First-principles data

formula; space group; system; method; remark; result; experiment
V2O3(SeO3)2; P2_1/c; W-for-vanadium substitution, 4e site at (0.04, 0.17, 0.43), most favorable growth conditions for the defect; r2SCAN+rVV10 with HSE06 band edges; further charges may be stable; "ΔE_f(q = +1) with the Fermi energy at the VBM -1.79 eV; ΔE_f(q = 0) with the Fermi energy at the VBM 0.62 eV"; -
Ba3PtGa3; C2/m; -; DFT (r2SCAN); -; formation energy -0.60 eV per atom; -
cubic Y2O3; Ia-3; Al on Y's site next to Ge on Y's site; hybrid DFT (HSE06); the host may rearrange around Al_Y–Ge_Y(+3); "(+3/+2) charge transition level above the VBM 0.41 eV; (+3/+2) charge transition level below the CBM 5.24 eV"; -
NaUGeO5; C2/c; -; r2SCAN+U; -; "conduction-band density-of-states effective mass 7.9 m₀; 300 K effective density of conduction-band states N_C 5.6e+20 cm⁻³; energy difference from the first conduction band to the next with the same spin 0.00 eV; m_h* (DOS) 44 m₀; effective density of states in the valence band at room temperature 7.3e+21 cm⁻³; energy separation to the next valence band of the same spin 1.14 eV"; -
Cu3Ni3Sn2; Pm; -; MACE-MPA-0 (machine-learned potential); -; compression modulus 136 GPa; -
AlV4Se8; F-43m; -; DFT (r2SCAN); -; "modulus of elasticity in shear 41.0 GPa; elastic modulus 102 GPa; Poisson ratio (ν) 0.25; density 5.39 g cm⁻³; incompressibility K 67.8 GPa; universal anisotropy 0.13"; -
Pd5Sn3; Cmmm; -; DFT (r2SCAN); -; "number of electrons in occupied 4d states per Pd atom 9.4; barycentre of the filled part of the Pd 4d band referenced to the Fermi energy -3.28 eV; number of electrons in occupied 5s states per Sn atom 1.4; barycentre of the filled part of the Sn 5s band referenced to the Fermi energy -8.13 eV; number of electrons in occupied 5p states per Sn atom 2.6; barycentre of the filled part of the Sn 5p band referenced to the Fermi energy -4.04 eV"; -
MgFe2O4 (magnesium ferrite); Imma; -; RPBE; in the model cell's axes, which needn't be the real crystal's; "c11 240 GPa; c12 81.5 GPa; c13 106 GPa; c33 223 GPa; c44 85.6 GPa; c66 51.1 GPa"; -
Al8PAs7; R3m; -; PBE0; -; computed energy band gap 2.74 eV; -
W3N; P6_322; -; WC; -; formation energy -0.22 eV per atom; -
KCaSn2O6; Cmmm; constrained to the KCaNb2O6 lattice; GAM; -; mean density of states in a window of roughly ±0.2 eV centred on E_F 0.712 states/eV per atom; -
body-centered tetragonal zinc monoxide; -; under uniaxial strain of +2.4% in the [001] direction, other dimensions fixed; B1WC; -; computed minimum direct band gap 2.191 eV; unstrained ZnO (wurtzite, P63mc): band gap = 3.35 eV (300 K, direct)
Nb4B2SnTe; P-6m2; uniaxial strain ε = +2.4% along [11-20]; MACE-MPA-0 (machine-learned potential); -; average volume per atom 16.6 Å³ per atom; -
CeAgOS; P4/nmm; -; DFT (PBEsol); -; formation energy -1.93 eV per atom; -
Na2CaP2O7 (disodium calcium diphosphate); P-1; -; DFT (r2SCAN); -; average volume per atom 13.1 Å³ per atom; volume = 12.85 Å³/atom (293 K, diffraction)
CsNa2BO3; Pmmn; (010) surface, ending in Na over CsBO3; DFT (r2SCAN); -; change in distance of the outermost Na atoms from the slab midplane on relaxation -0.37 Å; -